Pd8InGe2 [Immm]
functional: r2SCAN
minimum Pd–Ge interatomic distance: 2.54 angstrom
minimum Pd–In interatomic distance: 2.70 angstrom

RbH2BrF8 [C2/m]
functional: r2SCAN
energy above the convex hull: 39 meV per atom
cohesive energy of the solid: 2.72 eV atom⁻¹
density: 2.87 g cm⁻³

Cu6Au2Zn3 [P-1]
functional: r2SCAN
atomic volume: 13.6 Å3/atom

Ga2SiGeO6 [P31m], at 6 GPa
functional: PBEsol
hole effective mass (harmonic mean over directions): 0.941 m₀

FeAsF6 [R-3]
functional: HSE06
remark: not the ground state
atomic volume: 14.9 Å3/atom

Cd2Zn2Se3Te [C2]
functional: MACE-MPA-0 (machine-learned potential)
Voigt–Reuss–Hill shear modulus: 18.02 GPa
Hill-averaged Young's modulus: 47.75 GPa
ν_H: 0.324
v_L (polycrystal): 3.619 km/s
v_t (polycrystal): 1.845 km/s
Debye temperature from elastic wave velocities: 202.1 K

Li2SrAsH [Cmcm]
functional: r²SCAN shifted to the HSE06 gap
calculated absorption onset relative to the band gap: 0.41 eV
direct absorption onset at α = 10 μm⁻¹: 2.82 eV
direct optical absorption coefficient α at λ = 589 nm: 0.00 per μm
ideal solar cell efficiency for a 0.5 μm thick absorber with direct absorption only: 13.1 %

3R-GaSe, uniaxial strain ε = +1.5% along [11-20]
functional: HSE06+D3
calculated band gap: 1.75 eV
measured: unstrained GaSe (R3m): band gap 2.01 eV (295 K, photoluminescence peak)

RbNaLa2Br8 [P2/m]
functional: r2SCAN
r2SCAN band gap before spin-orbit correction: 3.99 eV

TlCeTeS [R3m]
functional: r²SCAN+rVV10
electric field gradient (EFG) V_zz at thallium nuclei: -3.83 ×10²¹ V/m²
(V_xx − V_yy)/V_zz at the Tl site: 0.00
electric field gradient (EFG) V_zz at tellurium nuclei: 5.63 ×10²¹ V/m²
(V_xx − V_yy)/V_zz at the Te site: 0.00
electric field gradient (EFG) V_zz at sulfur nuclei: 0.76 ×10²¹ V/m²
(V_xx − V_yy)/V_zz at the S site: 0.00

In2Al3P5 [I-4m2], keeping the In2Al3As5 lattice
functional: r2SCAN
calculated band gap: 1.72 eV

Rb2BeO2 [Ibam]
functional: PBEsol
atomic volume: 16.9 Å3/atom

NaS2 [I-42d]
functional: r2SCAN
Na RMS displacement per axis at 298 K: 0.184 angstrom
S RMS displacement per axis at 298 K: 0.154 angstrom

Ge8Se7S [P-1]
functional: r²SCAN+rVV10
bulk modulus B: 29 GPa

Ca3LaMg2 [Pmc21]
functional: r2SCAN
saturation magnetic polarisation J_s: 0.022 T
spin polarization at E_F: 2 %

orthorhombic SiP, S dopant on a P site, position 4a, x/a = 0, y/b = 0.0, z/c = 0.64
functional: r²SCAN+rVV10 with HSE06 band edges
ZPL position for hole capture by a center of charge -1: 1.37 eV
reorganisation energy λ for hole capture by a centre of charge -1: 0.82 eV
average phonon energy ⟨ħω⟩ for hole trapping at a defect of charge -1: 18 meV
Huang–Rhys factor (lower bound) for hole capture in the -1 charge state: 45.2
classical barrier for nonradiative hole capture in charge state -1: 0.09 eV
emission peak energy for radiative hole capture in charge state -1: 0.55 eV